Computed values

compound  symmetry  system  theory  result  observed
Sb(TeO3)Cl  Pnma  -  r²SCAN+rVV10  minimum tellurium–oxygen bond distance d_min 1.90 angstrom; minimum antimony–oxygen bond distance d_min 2.01 angstrom; minimum antimony–chlorine bond distance d_min 3.00 angstrom  -
AlCoTi  P6̄2m  (101̄0) slab, 8.0 Å film  DFT (PBEsol)  γ_surf 2.30 J/m^2  -
cesium tetrabromomanganate(II)  Pnma  -  r²SCAN+U+rVV10  density-of-states mass of conduction electrons 0.45 mₑ; Nc at 300 K 7.6e+18 per cm³; energy separation to the next conduction band of the same spin 0.20 eV; hole effective mass 1.6 mₑ; valence band DOS mass 3.7 mₑ; effective density of states in the valence band at 300 K 1.8e+20 per cm³  -
Sr₃Ni₂CmO₈  Amm2  -  r²SCAN+U  total magnetic moment 8 μB per formula unit; magnetization 0.53 T; DOS spin polarization at EF 100 %  -
Br₆CaLi₂Pb  R3  -  r²SCAN shifted to the HSE06 gap with spin–orbit coupling  ordinary refractive index at 589 nm 2.07; refractive index nc at 589 nm 2.02  -
AlCuGeTe₄  I4̄  -  r²SCAN+rVV10  energy separation between the two highest valence bands 0.00 eV  -
α-tin(II) selenide  Pnma  -  G0W0 with spin-orbit coupling  computed band-gap energy 1.28 eV  band gap = 0.89 eV (orthorhombic (GeS-type, Pnma), single crystal, 300 K, optical absorption)
B1 holmium arsenide  -  -  r2SCAN meta-GGA  Ho 5d orbital occupancy per atom 2.0; As 4s orbital occupancy per atom 1.5; arsenic 4s band centre (filled states only, Fermi level at zero) -10.42 eV; As 4p orbital occupancy per atom 3.9; arsenic 4p band centre (filled states only, Fermi level at zero) -2.34 eV  -